Within r²SCAN, H2V2O5 in C2/m, No. 12 (+1.2% biaxial strain in the (001) plane) is found to have an atomic volume of 9.4 Å³ per atom.

Measurements on CsPbBr3 (Pnma) find a volume of 39.66 Å³/atom (293 K, diffraction). Within r²SCAN, CsPbBr3 in P4/mbm, No. 127 is found to have an atomic volume of 40.8 Å³ per atom.

CaLaPt2Si4 in Amm2, No. 38 was studied in N12, where its atomic volume equals 18.3 Å³ per atom.

LiIn2F6 in P321, No. 150 was studied in SevenNet-l3i5 (machine-learned potential), where its atomic volume equals 14.9 Å³ per atom.

Sc8Ta in I4/mmm, No. 139 was studied in r²SCAN, where its atomic volume equals 23.9 Å³ per atom.

Measurements on unstrained CdSe (P63mc) find a volume of 28.05 Å³/atom (diffraction). zinc-blende CdSe in F-43m (+3% uniaxial strain along [110]) was studied in bond-order (force field), where its atomic volume equals 27.9 Å³ per atom.

Within r²SCAN, YAmV2O8 in I-4m2, No. 119 is found to have an atomic volume of 13.8 Å³ per atom.

YIn3O6 in Pcca, No. 54 was studied in r²SCAN, where its atomic volume equals 13.6 Å³ per atom.

Cd4SSe3 in C2/m was studied in MACE-MPA-0 (machine-learned potential), where its atomic volume equals 23.0 Å³ per atom.

ordered Mg0.8Zn0.2O in Immm, No. 71 (-2% biaxial strain in the (010) plane) was studied in GGA-PBEsol, where its atomic volume equals 9.2 Å³ per atom.

Sr2GeAsSb in P-1 was studied in r²SCAN+D3(BJ)-ATM, where its atomic volume equals 31.5 Å³ per atom.

Within r²SCAN, Y3MgWRh4 in I4mm is found to have an atomic volume of 18.7 Å³ per atom.

Y3GeN in Pm-3m, No. 221 was studied in PET-OMat-S (machine-learned potential), where its atomic volume equals 21.0 Å³ per atom.

Within r²SCAN, NbPt5Zn4 in P4/mmm, No. 123 is found to have an atomic volume of 14.6 Å³ per atom.

Within r²SCAN, RhPtSb4 in P2_1/c, No. 14 is found to have an atomic volume of 22.6 Å³ per atom.

TlUF6 in R-3, No. 148 was studied in HSE, where its atomic volume equals 19.0 Å³ per atom.

Within r²SCAN, TiCu4Zn in F-43m, No. 216 is found to have an atomic volume of 12.8 Å³ per atom.

Within LDA, Hf4ZrTiN2 in Cmmm, No. 65 (2 + 2 superlattice) is found to have an atomic volume of 16.2 Å³ per atom.

Within r²SCAN, Ti6AuC4 in Cmcm is found to have an atomic volume of 12.2 Å³ per atom.

Within MACE-MPA-0 (machine-learned potential), VRuAgZn in F-43m, No. 216 is found to have an atomic volume of 14.5 Å³ per atom.

Within r²SCAN, CaZrP2 in R-3m, No. 166 is found to have an atomic volume of 21.3 Å³ per atom.

Within r²SCAN, Zr4Ag5 in I4/mmm, No. 139 is found to have an atomic volume of 20.0 Å³ per atom.

Within HSE, Nb2Sn in Cmmm, No. 65 is found to have an atomic volume of 18.8 Å³ per atom.

ScAgGe in P-6m2 was studied in r²SCAN, where its atomic volume equals 18.8 Å³ per atom.